DFT results

hexagonal La3NiAl5 [P-62m]
functional: r²SCAN
(ρλ)_max (worst transport axis): 28.5 ×10⁻¹⁶ Ω m²

LiBa2RuO6 [Fm-3m], (110) surface, 11.3 Å film
functional: r2SCAN+D3(BJ)-ATM
density of states within about 0.2 eV of the Fermi energy: 0.397 states/eV per atom
near-E_F spin polarization: 98.42 %
largest single-site spin moment (m_max): 0.787 μB

orthorhombic PbSn3Te4 [Cmmm]
functional: r2SCAN+rVV10
formation energy from the elements: -0.3 eV per atom

monoclinic Ta4NbIn [C2/m]
functional: r²SCAN
reflectance at 450 nm: 53 %
reflectance at 550 nm: 55 %
reflectance at 633 nm: 58 %
reflectance at 650 nm: 58 %

trigonal Ti5NbC2N4 [P3m1], neutral Nb on the Ti site (site 4 of 5), calculated in a cell of 48 atoms
functional: GGA-PBEsol
remark: doubtful: the cells may differ in a second way, such as a distortion that only some of them made, so their differences needn't come from the stated change
density of states within about 0.4 eV of the Fermi energy: 0.328 states/eV per atom

trigonal Sn3As2Te6 [P-3]
functional: r2SCAN+rVV10
⟨q_Bader⟩(Sn): 0.73 e
⟨q_Bader⟩(As): 0.08 e
⟨q_Bader⟩(Te): -0.39 e

tetragonal MnFe4 [I4/m]
functional: r²SCAN
elastic modulus c16: 41.4 GPa

Mn5Si3-type Zr5Si3 [P63/mcm]
functional: r²SCAN
V/N: 19 Å^3/atom
lab value: volume 18.71 Å³/atom (diffraction)

pyrochlore Hg2Ni2OF6
functional: r2SCAN+U
V/N: 13 Å^3/atom
lab value: volume 12.51 Å³/atom (diffraction)

orthorhombic SrPtSn4 [Cmcm]
functional: r²SCAN
optical absorption per unit volume of a small spherical particle in water between 400 and 700 nm: 15 μm²/μm³
optical absorption per unit volume of a small spherical particle in water between 700 and 1350 nm: 4.0 μm²/μm³

triclinic C11H15Cl2NO6 [P-1]
functional: r2SCAN+rVV10
V/N: 9 Å^3/atom

cubic HgCd7Te8 [F-43m], hole-type charge carriers
functional: r2SCAN + spin-orbit coupling
remark: The undoped crystal's own electrons and holes change the coefficient by 10 μV/K or more up to 10¹⁸ per cm³ at 900 K, and the second set's often at heavier doping and lower temperature too. Those values hang on the gap, and on giving electrons and holes the same relaxation time. r2SCAN usually makes a gap too narrow. HSE06 gives these bands a gap of 1.00 eV
Seebeck coefficient (1e+18 cm⁻³ doping, 300 K): 463 μV K⁻¹
Seebeck coefficient (1e+19 cm⁻³ doping, 300 K): 268 μV K⁻¹
Seebeck coefficient (1e+20 cm⁻³ doping, 300 K): 104 μV K⁻¹
Seebeck coefficient (1e+21 cm⁻³ doping, 300 K): 28 μV K⁻¹

tetragonal Ca2NiAl4Si2 [I4/mmm]
functional: r²SCAN
bulk elastic modulus: 76 GPa

InGa4Sb5 [Imm2]
functional: PET-OMat-S (machine-learned potential)
VRH shear modulus G: 24.76 GPa
polycrystalline Young's modulus (Hill): 61.84 GPa
Poisson's ratio (Voigt–Reuss–Hill average): 0.248
Vickers hardness H_V from an empirical formula: 3.739 GPa
polycrystalline longitudinal sound velocity: 3.726 km/s
transverse sound velocity v_t of the polycrystalline aggregate: 2.156 km/s

tetragonal Zn7Mn9S16 [P-4]
functional: r²SCAN
magnetic moment: 0.2 μB/atom

TcH8As4O16 [P-1]
functional: HSE06+D3
formation energy from the elements: -1.2 eV per atom

cubic Mg2GeO4 [Fd-3m]
functional: the RPA on the bulk modulus (on r2SCAN's orbitals)
random phase approximation (RPA) bulk modulus B: 178 GPa
lab value: bulk modulus 179 GPa (spinel, single crystal, 298 K, adiabatic)

CoCO3 [R-3c]
functional: r2SCAN+U
B/G: 2.18
longitudinal acoustic velocity: 7.15 km/s
transverse sound velocity: 3.82 km/s
average acoustic velocity: 4.27 km/s
T_D: 602 K
minimum lattice thermal conductivity: 1.9 W/(m K)

rhombohedral In3AlAs3Bi [R3m]
functional: DFT-LDA
V/N: 28 Å^3/atom

triclinic C11H15N5O2 [P-1]
functional: r2SCAN + spin-orbit coupling
valence-band spin splitting Δ_v: 0.00 meV
spin-splitting coefficient α_VB: 0.00 eV Å
conduction-electron spin splitting: 0.00 meV
conduction-band spin-splitting constant α: 0.00 eV Å

LiCeF5 [I41/a]
functional: r²SCAN
formation energy from the elements: -3.8 eV per atom

HfZrO4 [Pc], Ta on Hf's site, an ordered alloy
functional: HSE
remark: some electrons of Ta_Hf(-3) may be the host's own
charge-state transition level (1-/3-) referenced to the VBM: 5.14 eV
charge-state transition level (1-/3-) under the CBM: 0.44 eV

magnesium antimonate (100)/cubic gallium nitride (100) junction, lattice match 2
functional: r2SCAN+rVV10 with HSE06 band edges
valence-band edge of MgSb2O6 above that of GaN: -1.07 eV
conduction-band edge of MgSb2O6 above that of GaN: -0.801 eV

tin diselenide/PtTeSe heterobilayer
functional: HSE06 with r2SCAN's spin-orbit shift
calculated bandgap of PtTeSe: 1.13 eV
calculated bandgap of SnSe2: 1.45 eV

tetragonal VSbO4 [I41md], for T = 600 K
functional: r²SCAN
upper cut-off frequency enclosing 50% of the integrated spectral thermal conductivity κ(ω): 89 cm⁻¹
upper cut-off frequency enclosing 90% of the integrated spectral thermal conductivity κ(ω): 231 cm⁻¹

orthorhombic WMn2B4(011) surface [Immm], top layer B, then B and Mn
functional: r²SCAN
isotropic surface stress f (tensile positive): 1.3 N/m

trigonal Mg2LaAs2 [P-3m1]
functional: OFR2
formation energy from the elements: -1.0 eV per atom

tetragonal BaMn2AsP [I4mm], for T = 300 K
functional: r²SCAN
lattice thermal conductivity along the a axis within a single 100 nm grain: 3.9 W/(m K)
intragrain lattice thermal conductivity along b for a grain size of 100 nm: 3.9 W/(m K)
lattice thermal conductivity along the c axis within a single 100 nm grain: 1.7 W/(m K)

rhombohedral Ba2Ni2Ir [R-3m], Mössbauer signal from 193Ir nuclei
functional: r2SCAN+rVV10
Ir IS vs. Ir metal: 1.47 mm/s

TeS2 [C2], holes
functional: r2SCAN + spin-orbit coupling
(PF/τ)_max (300 K): 16 ×10¹⁰ W/(m K² s)
(PF/τ)_max (600 K): 37 ×10¹⁰ W/(m K² s)
(PF/τ)_max (900 K): 61 ×10¹⁰ W/(m K² s)

BaSr2Al2As4 [C2/m]
functional: r2SCAN+rVV10
bulk elastic modulus: 34 GPa

IrSF [P3m1], electrons
functional: HSE06 + spin-orbit coupling
Seebeck coefficient (1e+18 cm⁻³ doping, 900 K): -790 μV K⁻¹
Seebeck coefficient (1e+19 cm⁻³ doping, 900 K): -591 μV K⁻¹
Seebeck coefficient (1e+20 cm⁻³ doping, 900 K): -394 μV K⁻¹
Seebeck coefficient (1e+21 cm⁻³ doping, 900 K): -201 μV K⁻¹